orthorhombic MoPt<sub>2</sub> (space group Immm) by PET-MAD-S 1.6 (machine-learned potential) → atomic volume 15.1 Å³/atom; vs measured: volume 14.77 Å³/atom (diffraction)
triclinic F<sub>15</sub>NO<sub>22</sub>S<sub>5</sub>Zr<sub>6</sub> (space group P1) by r2SCAN → atomic volume 17.0 Å³/atom
orthorhombic CsIn<sub>4</sub>Na<sub>3</sub>Te<sub>8</sub> (space group Pccm) by r2SCAN+rVV10 → atomic volume 32.8 Å³/atom
hexagonal O<sub>2</sub>RbSc (space group P6<sub>3</sub>/mmc), uniaxially strained by -2% along [1-100] by r2SCAN → atomic volume 14.4 Å³/atom; vs measured: unstrained O2RbSc (P63/mmc): volume 14.63 Å³/atom (diffraction)
tetragonal AlSc<sub>5</sub>Zn<sub>4</sub> (space group P4/mmm) by PBEsol → atomic volume 18.2 Å³/atom
monoclinic FHfKS<sub>2</sub> (space group P2<sub>1</sub>/m) by r2SCAN → atomic volume 22.9 Å³/atom
monoclinic SbSe<sub>3</sub>Sn (space group P2<sub>1</sub>/m) by r2SCAN+rVV10 → atomic volume 26.7 Å³/atom
cubic S<sub>8</sub>Y<sub>7</sub> (space group Fm-3m) by r2SCAN → atomic volume 22.4 Å³/atom
monoclinic BaLaO<sub>6</sub>SrTa (space group Cm) by HSE06 → atomic volume 15.6 Å³/atom
tetragonal Ca<sub>4</sub>O<sub>5</sub>Zn (space group I4) by r2SCAN → atomic volume 13.0 Å³/atom
trigonal (NH<sub>4</sub>)<sub>2</sub>CrF<sub>5</sub>·6H<sub>2</sub>O (space group P-3c1) by r2SCAN+U+rVV10 → atomic volume 7.8 Å³/atom
rhombohedral ordered Ga<sub>0.5</sub>In<sub>0.5</sub>S (space group R3m) by r2SCAN → atomic volume 22.9 Å³/atom